Simulation summary

- Ca3RuO5 (Pbcm): r2SCAN net spin moment 0.00 μB/atom
- ScWCu2C (P1): r2SCAN net spin moment 0.00 μB/atom
- CrWMoO6 (P-31c): r²SCAN+U net spin moment 0.67 μB/atom
- NiCo (P2/m): HSE06 net spin moment 1.39 μB/atom [measured: NiCo (Fm-3m): saturation moment per atom 1.2 μB (extrapolated to 0 K and infinite field, magnetic induction)]
- UTeS (Pnma): r2SCAN net spin moment 0.00 μB/atom [measured: net moment 0.54 μB/atom (at 5 K, by magnetisation measurements, on a single crystal)]
- AgWO4 (P2/c): r2SCAN net spin moment 0.00 μB/atom
- La2Ni (Pnma): r2SCAN net spin moment 0.00 μB/atom
- TaCr2B4 (Immm): r2SCAN net spin moment 0.00 μB/atom
- Fe2CrCSn (P4/mmm): r²SCAN+rVV10 net spin moment 1.30 μB/atom
- skutterudite Co2Ge3S3: r2SCAN net spin moment 0.00 μB/atom
- kesterite Ag2ZnSnTe4: r²SCAN+rVV10 net spin moment 0.00 μB/atom
- Nb3Fe4ZnSb4 (R3m): r2SCAN net spin moment 0.00 μB/atom
- LuWO4 (P2/c): r²SCAN+U net spin moment 0.00 μB/atom
- uvarovite garnet Ca3Cr2Si3O12: LAK (remark: in its own antiferromagnetic order) net spin moment 0.00 μB/atom
- Pt2Fe7 (P-31m): TM net spin moment 2.20 μB/atom
- MgMnAs (P4/nmm): r2SCAN net spin moment 0.00 μB/atom